Calculated properties

crystal & space group & system & experiment & theory & remark & result \\
\hline
ZrAg$_{2}$Cs$_{2}$Se$_{4}$ & C222 & - & - & r²SCAN+rVV10 & - & mean Cs Bader volume 37.4 Å^3; mean Ag Bader volume 23.3 Å^3; mean Zr Bader volume 14.9 Å^3; mean Se Bader volume 36.0 Å^3 \\
Ti$_{6}$O & P$\bar{3}$1c & inner-shell 1s electrons of O atoms, reference: IrO2, in space group 136 & - & r2SCAN & - & electron binding energy with the Fermi level taken as zero 531.87 eV; core-level binding energy shift 1.87 eV; initial-state contribution to the binding energy shift 1.25 eV; final-state screening contribution to the chemical shift 0.61 eV \\
Ti$_{5}$BaO$_{11}$ & P2$_{1}$/c & oxygen self-interstitial & - & r²SCAN with HSE06 band edges & further charges may be stable & zero-phonon line energy E$_{ZPL}$ for capture of a hole by the defect with charge -2 2.25 eV; E$_{rel}$ (h⁺ capture at q = -2) 1.12 eV; mean phonon energy E$_{ph}$ for capture of a hole by the -2 charge state 53 meV; lower-bound Huang-Rhys factor for capture of a hole by the defect with charge -2 21.0; classical hole capture barrier (q = -2) 0.28 eV; PL peak position for radiative hole capture by the -2 charge state 1.12 eV \\
Y2AgGe & Amm2 & - & - & r2SCAN & - & interband contribution to ε$_{2}$ at 0.5 eV 39; interband contribution to ε$_{2}$ at 0.75 eV 19; interband contribution to ε$_{2}$ at 1 eV 22; interband contribution to ε$_{2}$ at 1.25 eV 26; interband contribution to ε$_{2}$ at 1.5 eV 17; interband contribution to ε$_{2}$ at 2 eV 16 \\
P63/mmc Cr2AlC(0001) on P63mc AlN(11-20) & - & - & - & r²SCAN+rVV10 & - & shortest nearest-neighbour distance across the interface 2.01 Å; potential step due to the interface dipole 0.54 eV \\
V$_{2}$O$_{5}$ & Fdd2 & - & V2O5 (Pmmn): highest zone-centre phonon = 992 cm⁻¹ (Raman spectroscopy) & r2SCAN & without LO-TO splitting & highest-frequency Γ mode without LO–TO splitting 1070 cm^-1 \\
Sc$_{8}$NSe$_{4}$S$_{3}$ & R$\bar{3}$m & - & - & r2SCAN & - & resistivity–mean free path product along the worst axis 40.6 ×10⁻¹⁶ Ω m² \\
CHKN$_{2}$ & P2$_{1}$2$_{1}$2$_{1}$ & - & - & r2SCAN & - & powder SHG coefficient 0.18 pm/V; largest second-harmonic generation d coefficient for all-parallel polarisations 0.24 pm/V; Miller's delta 0.049 pm/V \\
Al$_{4}$Ag$_{8}$La & I4/mmm & - & - & r2SCAN & - & spectral extent of optical hyperbolicity 0.00 eV; mean imaginary dielectric constant ε₂ due to interband transitions at wavelengths of 800 to 2500 nm 42 \\
Pd4Pt4Te & I4/mmm & - & - & r2SCAN & - & bulk modulus B 203 GPa \\
SrVB$_{2}$O$_{6}$ & P$\bar{1}$ & - & - & r²SCAN+U & - & C45 -2.0 GPa; C46 -18.3 GPa; C56 -21.0 GPa \\
SnZrO$_{4}$ & P2/c & - & - & r²SCAN, harmonic & - & frequency of the lowest-lying optic mode at the Brillouin-zone centre (r²SCAN, imaginary taken as negative) 134 cm^-1; r2SCAN maximum zone-center phonon frequency without the nonanalytic correction 750 cm^-1; DFT (r2SCAN) frequency of the lowest-lying period-doubling lattice mode (imaginary taken as negative) 71 cm^-1; largest-magnitude imaginary frequency in the r2SCAN phonon spectrum (shown as negative, 0 if none) 0 cm^-1; ω$_{max}$ (r2SCAN) 757 cm^-1; avg. phonon freq. (DFT, r2SCAN) 370 cm^-1 \\
a-Se$_{0.535}$Sb$_{0.19}$Ge$_{0.18}$Te$_{0.094}$ & - & - & - & r²SCAN+D3 & a learned potential made the glass & formation energy per atom -0.164 eV/atom \\
diamond-cubic Ge & - & arsenic substitutional next to a nitrogen substitutional & - & HSE06 & - & association energy (positive = bound) for $\mathrm{As_{Ge}}$[+] + $\mathrm{N_{Ge}}$[−] → ($\mathrm{As_{Ge}}$-$\mathrm{N_{Ge}}$)[0] 1.17 eV \\
C$_{12}$H$_{15}$BrN$_{2}$O$_{2}$ & P2$_{1}$/m & - & - & r²SCAN+rVV10 & - & C11 20.4 GPa; C12 5.6 GPa; C13 13.8 GPa; C22 24.4 GPa; C23 2.9 GPa; C33 34.2 GPa \\
TiNa$_{2}$O$_{3}$ & C2/c & conduction electrons & - & r²SCAN+SOC & - & (S²σ/τ)_max at T = 300 K 9.5 ×10¹⁰ W/(m K² s); (S²σ/τ)_max at T = 600 K 15 ×10¹⁰ W/(m K² s); (S²σ/τ)_max at T = 900 K 15 ×10¹⁰ W/(m K² s) \\
TaZr$_{2}$La$_{3}$N$_{6}$ & C2/m & - & - & r2SCAN & - & formation energy per atom -1.6 eV/atom \\
EuTiF6 & Fm-3m & - & - & r²SCAN+U & - & exchange stiffness constant A$_{ex}$ 0.09 pJ/m \\
PtGeO$_{4}$ & C2/m & - & - & r²SCAN+rVV10 & - & bulk modulus B 88 GPa \\
AlMn$_{2}$B$_{2}$ & P4/mbm & - & - & r2SCAN & - & real part ε$_{1}$ of the complex permittivity for 633 nm light 10; imaginary permittivity ε″ at 633 nm 23 \\
BaK$_{4}$Si$_{3}$O$_{9}$ & Ama2 & - & - & r2SCAN & signs depend on the cell's orientation & linear electrooptic coefficient r33 (electronic only) 0.37 pm/V; linear electrooptic coefficient r13 (electronic only) -0.13 pm/V; linear electrooptic coefficient r23 (electronic only) -0.04 pm/V; linear electrooptic coefficient r51 (electronic only) -0.13 pm/V; linear electrooptic coefficient r42 (electronic only) -0.04 pm/V \\
Pb$_{2}$KCs$_{2}$Cl$_{7}$ & I4/mmm & - & - & r²SCAN+rVV10 & - & valence-band hole effective mass within the ab plane 0.28 m_e \\
UCu2P2 & P-3m1, #164 & - & - & r2SCAN & - & density 8.40 g cm⁻³ \\
Ni$_{4}$Ti$_{3}$Sb$_{4}$ & I$\bar{4}$2m & - & - & r2SCAN & - & electron Fröhlich parameter α$_{e}$ 0.244; electron polaron binding energy 8.5 meV; electron polaron effective mass 1.4 m_e; hole–LO-phonon Fröhlich coupling α$_{h}$ 0.212; polaronic binding energy of a hole 7.4 meV; hole-polaron mass m$_{pol}$ 0.93 m_e \\